DFT results

formula  symmetry  case  functional  result  experiment
Cs2FBr  P4/mbm  -  vdW-DF-C09  lowest zone-centre optic mode frequency (negative when imaginary) 15.56 cm^-1  -
K2Hg5Se6  P1  -  r2SCAN+rVV10  conduction-band density of states effective mass 0.19 m0; smallest principal value of the conduction-band effective mass tensor 0.16 m0; largest principal value of the conduction-band effective mass tensor 0.25 m0; CB to CB+1 separation ΔE at the CBM k-point 1.18 eV; valence-band DOS effective mass 2.07 m0; hole effective mass in the lightest direction 1.58 m0  -
Ba2EuI5Br  P1  -  PBE  formation enthalpy -1.81 eV/atom  -
Li2FeCl4  Cmmm  -  r²SCAN  calculated bandgap 1.02 eV  -
Ag3Sn2Sb  P63/mmc  -  r2SCAN, for the best-conducting or the mean polarisation  energy of the lowest-lying plasmon mode for the most conducting or the mean polarization 12.28 eV  -
nickeline (NiAs)  P63/mmc  -  PBEsol  c13 113.2 GPa; c33 242.3 GPa; c44 65.08 GPa; Poisson's ratio (Voigt–Reuss–Hill average) 0.345; longitudinal sound speed in the polycrystalline material 5.319 km s⁻¹; transverse sound velocity vt of the polycrystalline aggregate 2.589 km s⁻¹  -
Sr2Mn3Sb2O2  I4/mmm  -  r²SCAN  crystallographic density Dx 5.70 g/cm^3; E_coh per atom 4.18 eV/atom; total density of states (TDOS) at EF 0.228 per eV per atom  -
Co3Rh4In  Im-3m  -  r²SCAN  crystallographic density Dx 10.45 g/cm^3; E_coh per atom 4.85 eV/atom; total density of states (TDOS) at EF 0.57 per eV per atom  -
ScInN2  P-4m2  -  PBEsol  n_avg (long-wavelength limit, mean over directions) 2.622  -
Sc2GaN3  I4/mmm  -  PBE  conduction-band effective mass 0.25 m0  -
FeZn  P4/mmm  -  PBE  crystallographic density Dx 7.94 g/cm^3; formation energy with respect to competing phases 21 meV atom⁻¹; E_coh per atom 3.01 eV/atom; total density of states (TDOS) at EF 0.40 per eV per atom  -
LiPd2Zn  Fm-3m  -  r²SCAN  electron-phonon resistivity at 300 K 3.7 uOhm cm  -
TiO2  P3221  cell parameters taken from GeO2  HSE06  calculated bandgap 5.21 eV  unstrained TiO2 (phase not stated): band gap = 3.0 eV (bulk)
Si12O23  P21  -  r²SCAN  net magnetization 0.00 μ_B/atom  -
NaAg2  Fd-3m  +1% biaxial strain parallel to (001)  PBE  V/N 22.0 Å³ per atom  unstrained NaAg2 (Fd-3m): volume = 20.72 Å³/atom (diffraction)
TaAl5  P6322  -  PBEsol  lowest zone-centre optic mode frequency (negative when imaginary) 104.9 cm^-1  -
LuAuO2  P63/mmc  -  r2SCANh  calculated minimum vertical gap between the valence and conduction bands 3.56 eV; crystallographic density Dx 10.75 g/cm^3; formation energy with respect to competing phases 47 meV atom⁻¹  -
AgTaS3  Cmcm  -  r²SCAN  V/N 18.6 Å³ per atom  volume = 18.39 Å³/atom (diffraction)
Co6NiPt  P-6m2  -  r²SCAN  largest atomic magnetic moment 2.00 μB; magnetisation μ0M 1.54 T; magnitude of the spin polarization at the Fermi level 40 %; ferromagnetic stabilization energy relative to the lowest competing magnetic order 111 meV per magnetic atom  -
V2CN  P-6m2  -  PBEsol  V/N 10.0 Å³ per atom  -
CdSc2Se4  P-3m1  ISPIN = 1  r2SCAN+rVV10  crystallographic density Dx 4.74 g/cm^3; E_coh per atom 4.48 eV/atom  -
3C-GaP  -  -  MS2  harmonic mean of the directional hole effective masses 0.233 m0  hole mass = 0.67 m_e (300 K)
As2TeSe2  C2  -  r²SCAN  net magnetization 0.00 μ_B/atom  -
LuIr2Ge2  I4/mmm  -  r2SCAN+rVV10  V/N 17.0 Å³ per atom  -
GaVF6  R-3  -  r2SCAN+rVV10  crystallographic density Dx 4.22 g/cm^3; formation energy with respect to competing phases 5 meV atom⁻¹; E_coh per atom 4.78 eV/atom  -
TiMnIr4Al2  P4/mmm  -  r2SCAN+rVV10  crystallographic density Dx 13.85 g/cm^3; formation energy with respect to competing phases -9 meV atom⁻¹; E_coh per atom 6.70 eV/atom; total density of states (TDOS) at EF 0.13 per eV per atom  -
RbK3Pt2Te4  Pmmn  -  r2SCAN+rVV10  crystallographic density Dx 5.66 g/cm^3; formation energy with respect to competing phases 1 meV atom⁻¹; E_coh per atom 3.52 eV/atom  -
Mg3Si2GeP6  P31m  -  r²SCAN  density of states N(E) averaged over approximately EF ± 0.4 eV 0.167 states/eV per atom  -
VI2  Pnma  transition: Curie  r2SCAN+rVV10 fit to orders, Monte Carlo  Curie point from a fit to magnetic orderings 55 K  -
β-ZrI2  -  -  vdW-DF3-opt2  formation enthalpy -0.93 eV/atom  ZrI2 (phase not stated): formation enthalpy = -259 kJ/mol (298 K)
TaTiC  P3m1  -  PBE  density of states N(E) averaged over approximately EF ± 0.2 eV 0.986 states/eV per atom; ⟨vF⟩ 2.642 10⁵ m/s  -
TaMoN  P4/nmm  -  PBEsol  formation enthalpy -0.91 eV/atom  -